With r²SCAN, we obtain for Sc<sub>2</sub>Te<sub>3</sub> (Fddd, #70) a magnetic moment of 0.00 μB/atom.
Calculations on InTe<sub>2</sub> (C2/m, #12) with r²SCAN+rVV10 yield a density of 5.83 g/cm³, a cohesive energy of 2.82 eV/atom and a states at Fermi level of 0.058 per eV per atom.
With a fit to the RPA's screening (on r²SCAN's bands), we obtain for zinc-blende GaSb (F-43m, #216) an inverse range of the screening of 1.15 Å⁻¹.
Calculations on cubic CsCdCl3 (Pm-3m) with r²SCAN yield an electron effective mass of 0.27 m_e.
With r²SCAN+U, we obtain for LiCoMnF6 (R3) a density of 3.82 g/cm³.
Calculations on Nd2GaScO6 (P4/mmm) (at 10 GPa) with DFT-LDA yield a volume of 11.2 Å³/atom.
Calculations on CaO<sub>6</sub>Si<sub>2</sub>Sr (Fm-3m, #225) (no spin) with r²SCAN yield a computed least direct gap of 4.30 eV.
Experiment gives unstrained NaBr (NaCl structure, Fm-3m) a band gap of 7.5 eV (approximate value). Calculations on rock-salt NaBr (Fm-3m) (-1.5% biaxial strain in the (110) plane, other dimensions held) with r²SCAN yield a computed band gap of 5.10 eV.
Experiment gives ClNa (halite, Fm-3m) a formation enthalpy of -411.15 kJ/mol (298 K). Calculations on CsCl-type ClNa with r²SCAN yield a formation energy of -1.93 eV/atom.
Calculations on CsNb<sub>4</sub>O<sub>6</sub> (P4/mmm, #123) with r²SCAN yield a density of 6.76 g/cm³, an energy above competing phases of 44 meV/atom, a cohesive energy of 6.36 eV/atom and a states at Fermi level of 0.28 per eV per atom.
As measured, unstrained ZrO2 (P42/nmc) has a volume of 11.16 Å³/atom (diffraction). Calculations on ZrO2 (P42/nmc) (+2% uniaxial strain along [110]) with GGA-PBE yield a volume of 11.6 Å³/atom.
With r²SCAN+rVV10, we obtain for the (210) surface of Li2RhPb (F-43m) a surface energy of 1.16 J/m2.
Calculations on AlCoNiPt (Pmmm, #47) with PET-OMat-S (machine-learned potential) yield a volume of 12.6 Å³/atom.
Calculations on Mg<sub>2</sub>Rh<sub>4</sub>SnTl (R-3m, #166) with r²SCAN yield a density of 10.29 g/cm³, an energy above competing phases of -5 meV/atom, a cohesive energy of 4.32 eV/atom and a states at Fermi level of 0.18 per eV per atom.
As measured, AlCTi3 (Pm-3m) has a bulk modulus of 140.4 GPa (powder). Calculations on perovskite AlCTi<sub>3</sub> with GGA-PBEsol yield a bulk modulus of 163 GPa.
As measured, BNi4Y (P6/mmm) has a band gap of 0 eV (a metal, no gap). With r²SCAN+rVV10, we obtain for BNi<sub>4</sub>Y (P6/mmm, #191) a computed band gap of 0.00 eV.